r²SCAN run on AgTaZr (Cmme) finished: energy of formation = 0.04 eV/atom
optB88-vdW run on BGaZr2 (R-3m) (remark: doubtful: it includes the strain energy of another functional's geometry) finished: energy of formation = -0.52 eV/atom
r²SCAN run on Ga3MgY2Zn4 (P-4m2) finished: energy of formation = -0.47 eV/atom
r²SCAN run on Ge3Mg2O8 (P4332), NSP calculation finished: energy of formation = -2.18 eV/atom
r²SCAN run on Sb3SnSrY (P4mm) finished: energy of formation = -0.69 eV/atom
LDA run on NaSeTeTl (I212121) (remark: doubtful: it includes the strain energy of another functional's geometry) finished: energy of formation = -0.42 eV/atom
vdW-DF2 run on BiKNaRb (P63mc) (remark: doubtful: it includes the strain energy of another functional's geometry) finished: energy of formation = -0.49 eV/atom
r²SCAN run on Ta6CrGa2 (P-62m) finished: energy of formation = -0.11 eV/atom
r²SCAN run on Mo3Re2C (P4132) finished: energy of formation = 0.00 eV/atom
r²SCAN run on NdNpO4 (R-3m) finished: energy of formation = -3.57 eV/atom
r²SCAN+rVV10 run on Br6Li2RbY (R3) finished: energy of formation = -1.93 eV/atom
r²SCAN+rVV10 run on AsCl4Cs (P21) finished: energy of formation = -1.39 eV/atom
MS2 run on NdB6 (neodymium hexaboride) (Pm-3m) finished: energy of formation = -0.48 eV/atom; vs experiment: formation enthalpy = -327 kJ/mol (at 298 K)
optB88-vdW run on GeLi2PbS2SeTe (Cm) finished: energy of formation = -0.83 eV/atom
r²SCAN+U+rVV10 run on Ag2Cl6Cu (P21/c) finished: energy of formation = -0.58 eV/atom
r²SCAN+U run on Sr2FeZrO6 (Fm-3m) finished: energy of formation = -2.90 eV/atom
r²SCAN run on Ga2Sn3Sr (C2/m) finished: energy of formation = -0.28 eV/atom
vdW-DF-C09 run on Cs4Na4PoTe3 (I4mm) finished: energy of formation = -1.15 eV/atom
r²SCAN run on CsZr4O4(AsO4)3 (P-42m) finished: energy of formation = -2.58 eV/atom
optB88-vdW run on Ge3Zr5 (P63/mcm) finished: energy of formation = -0.79 eV/atom
rVV10 run on Bi2GeS2Te2 (R3m) finished: energy of formation = -0.31 eV/atom
r²SCAN run on F6MgNa2Pb (R3) finished: energy of formation = -3.06 eV/atom
r²SCAN run on CaNi3As2 (C2/m) finished: energy of formation = -0.64 eV/atom
LDA run on La3SnO (Pm-3m) finished: energy of formation = -1.64 eV/atom